Simulation summary

We ran r2SCAN on Mo3S4 [R-3] and found that its formation energy relative to the convex hull is 51 meV atom⁻¹, its cohesive energy is 4.89 eV atom⁻¹, its density of states at the Fermi level is 0.58 per eV per atom, its Sommerfeld constant without mass enhancement is 9.52 mJ/(mol K²) and its density ρ is 5.11 g cm⁻³. Experimentally, it has a Sommerfeld coefficient of 28 mJ/(mol K²) for Mo6S8 (Chevrel, heat capacity) and a density of 5.2 g/cm³ (X-ray density from lattice parameters).
We ran r2SCAN on Pd3PtIn4 [R3] and found that its formation energy relative to the convex hull is 25 meV atom⁻¹, its cohesive energy is 4.02 eV atom⁻¹, its density of states at the Fermi level is 0.30 per eV per atom, its Sommerfeld constant without mass enhancement is 5.76 mJ/(mol K²), its density ρ is 11.3 g cm⁻³ and its SOC-corrected formation energy is -0.560 eV atom⁻¹.
When CoNi12Sb3 [P4/mmm, tetragonal] is calculated with r2SCAN, the formation energy relative to the convex hull is 48 meV atom⁻¹, the cohesive energy is 4.31 eV atom⁻¹, the density of states at the Fermi level is 0.85 per eV per atom, the Sommerfeld constant without mass enhancement is 32.0 mJ/(mol K²), the density ρ is 9.68 g cm⁻³ and the SOC-corrected formation energy is -0.049 eV atom⁻¹.
We ran r²SCAN+rVV10 on HfPu3Rb4S8 [R-3m, rhombohedral] and found that its formation energy relative to the convex hull is 16 meV atom⁻¹, its cohesive energy is 4.74 eV atom⁻¹, its density of states at the Fermi level is 0.53 per eV per atom, its Sommerfeld constant without mass enhancement is 20.0 mJ/(mol K²), its density ρ is 5.76 g cm⁻³ and its SOC-corrected formation energy is -1.863 eV atom⁻¹.
We ran a learned potential, quasi-harmonic to first order, at constant pressure, on a structure that the potential relaxed and DFT didn't on beryllium silicon nitride (BeSiN2) [Pmc21, orthorhombic] and found that its heat capacity at constant pressure at 300 K by a learned potential is 50.0 J/(mol K).
When Rh5W [P-62m, hexagonal] is calculated with PBEsol+DMFT, the electronic specific-heat coefficient γ is 17.322 mJ/(mol K²).
We ran PBEsol+DMFT on C15 Co2Ta and found that its electronic specific-heat coefficient γ is 19.494 mJ/(mol K²).
When HfAgZn11 [C2/m] is calculated with r2SCAN, the formation energy relative to the convex hull is 31 meV atom⁻¹, the cohesive energy is 2.04 eV atom⁻¹, the density of states at the Fermi level is 0.20 per eV per atom, the Sommerfeld constant without mass enhancement is 6.2 mJ/(mol K²), the density ρ is 8.65 g cm⁻³ and the SOC-corrected formation energy is -0.085 eV atom⁻¹.
We ran r2SCAN on AlO6PtTe [P42nm, tetragonal] and found that its formation energy relative to the convex hull is 127 meV atom⁻¹, its cohesive energy is 4.62 eV atom⁻¹, its density of states at the Fermi level is 0.26 per eV per atom, its Sommerfeld constant without mass enhancement is 5.49 mJ/(mol K²), its density ρ is 7.55 g cm⁻³ and its SOC-corrected formation energy is -1.450 eV atom⁻¹.
We ran r²SCAN+rVV10 on Ba4P2Pd [I-42d, tetragonal] and found that its entropy of lattice vibrations at 50 K is 65.1 J/(mol K), its entropy of lattice vibrations at 100 K is 149.1 J/(mol K), its entropy of lattice vibrations at 200 K is 256.9 J/(mol K), its entropy of lattice vibrations at 298 K is 323.4 J/(mol K), its entropy of lattice vibrations at 600 K is 443.8 J/(mol K) and its entropy of lattice vibrations at 1000 K is 532.7 J/(mol K).
We ran r²SCAN+rVV10 on As2La4Si [I-42d, tetragonal] and found that its formation energy relative to the convex hull is 13 meV atom⁻¹, its cohesive energy is 5.28 eV atom⁻¹, its density of states at the Fermi level is 1.03 per eV per atom, its Sommerfeld constant without mass enhancement is 16.94 mJ/(mol K²) and its density ρ is 6.22 g cm⁻³.
We ran r2SCAN on chalcopyrite copper indium diselenide (CuInSe2) [I-42d, tetragonal] and found that its mean atomic volume Vat (T = 300 K) is 24.79 A^3/atom, its mass density at 300 K is 5.63 g cm⁻³, its static bulk modulus is 61 GPa, its bulk modulus of elasticity at 0 K is 60 GPa, its bulk modulus of elasticity at 300 K is 59 GPa and its heat capacity at constant pressure (T = 300 K) is 96.4 J/(mol K). When it is measured, the volume is 24.30 Å³/atom (293 K, diffraction), the density is 5.77 g/cm³ (chalcopyrite) and the bulk modulus is 75 GPa.